Calculated properties

rutile-like Mn(dca)2; r²SCAN and HSE06; strongest infrared line 2248 cm-1; strongest infrared line's intensity 5308 km/mol; total infrared intensity 7518 km/mol; highest polar longitudinal frequency 2343 cm-1
AlCdLiP₂ (space group I2₁2₁2₁); DFT-r2SCAN; shear modulus 45 GPa; Young's modulus 111 GPa
CsKO₃Si (space group P1̄); DFT-r2SCAN; electron mass (at 3° from [101]) 0.42 m_e; electron mass (at 13° from [10−1]) 0.44 m_e; electron mass (at 9° from the normal to the ac plane) 0.46 m_e
chalcopyrite CuAlS2 (space group I-42d); DFT-PBEsol; bulk modulus 91 GPa [measured: bulk modulus = 99 GPa (300 K, X-ray diffraction under pressure)]
red copper oxide (space group Fd3̄m); DFT-r2SCAN; electron Frohlich coupling 0.168; electron polaron binding 10 meV; electron polaron mass 1.1 m_e; hole Frohlich coupling 0.204; hole polaron binding 12 meV; hole polaron mass 1.7 m_e
Ba₄O₁₂RhTi₃ (space group P3m1); DFT-r2SCAN; electrons per atom (filled shells, O 2p) 5.1; band centre from the Fermi level (filled shells, O 2p) -3.02 eV
AgC₆Cu₂K₃ (space group C2/m); r²SCAN+D4; static permittivity 5.9
AsRhTi (space group F4̄3m); DFT-r2SCAN; electron Frohlich coupling 0.283; electron polaron binding 11 meV; electron polaron mass 0.66 m_e; hole Frohlich coupling 0.328; hole polaron binding 12 meV; hole polaron mass 0.87 m_e
NiRh2Se4 (space group C2/m), (001) surface, ending in half a plane of Se over half a plane of Ni, half a plane of Se and Rh; DFT-r2SCAN; moment within spheres of topmost atoms (Ni) 0.11 μB
La₂PuSr₃Te₆ (space group C2/m); r²SCAN+rVV10; states at the Fermi level 0.47 per eV per atom
CCOC (space group I4/mmm); DFT-r2SCAN; energy of formation -2.34 eV per atom
Cr₃GeTa₂ (space group P6₃/mmc); DFT-r2SCAN; density 11.76 g/cm³; energy above competing phases 34 meV/atom; cohesive energy 5.20 eV/atom; states at Fermi level 0.31 per eV per atom
BaBi₂K₂ (space group R3̄m); r²SCAN+rVV10; calculated band gap 0.00 eV
AgRh₂Se₄ (space group Fd3̄m); DFT-r2SCAN; states at the Fermi level 0.74 per eV per atom
AlGa₂N₃ (space group Cmc2₁), under uniaxial strain of -3% in the [001] direction; GLLB-SC; hole mass (harmonic mean over directions) 0.607 m_e
InAs(110) contacted by Na; r²SCAN with HSE06 band edges (remark: this method failed a lab check: a barrier's change between two contacts on one III–V crystal; this method failed a lab check: a barrier's change between two nitrides or other such compounds on Si or Ge); electron barrier -0.70 eV; hole barrier 0.94 eV
CuSn2SeS3 (space group R-3m); DFT-r2SCAN; mean Bader basin volume (Cu) 14.7 Å³; mean Bader basin volume (Sn) 16.8 Å³; mean Bader basin volume (Se) 29.5 Å³; mean Bader basin volume (S) 25.6 Å³
CeSe₆U₂ (space group C2/m); r²SCAN+rVV10; energy of formation -1.56 eV per atom
Mn₃WZr₂ (space group R3̄m); DFT-r2SCAN (remark: metallic, and in good metals electrons carry most of the heat); bulk over shear modulus 1.88; longitudinal sound speed 5.14 km/s; transverse sound speed 2.87 km/s; mean sound speed 3.19 km/s; Debye temperature 377 K; minimum lattice thermal conductivity 0.95 W/(m K)
Si₀.₇₇La₀.₂₃O₀.₅₆₃N₀.₈₈₁ glass; DFT-r2SCAN (remark: a learned potential made the glass); static dielectric constant 12.365
Mn2OF2 (space group C2/c); r²SCAN+U; energy above hull 45 meV/atom; density 4.36 g/cm³
CdI₃Na (space group R3̄), +2% biaxial strain parallel to (0001); RS-DDH; calculated smallest direct gap 3.719 eV
AcRhSnO6 (space group P-31c); DFT-r2SCAN; field gradient Vzz (O) 7.02 ×10²¹ V/m²; field gradient's asymmetry (O) 0.65; quadrupole coupling size (O) 4.34 MHz; highest NQR line (O) 1.22 MHz
Sc₆SeTe₂ (space group C2/m), neutral Sc vacancy (V(Sc)) (next to 2 Se), 27-atom host supercell, chemical potentials taken from the elemental phases; PET-OMat-S (machine-learned potential); defect formation energy 0.87 eV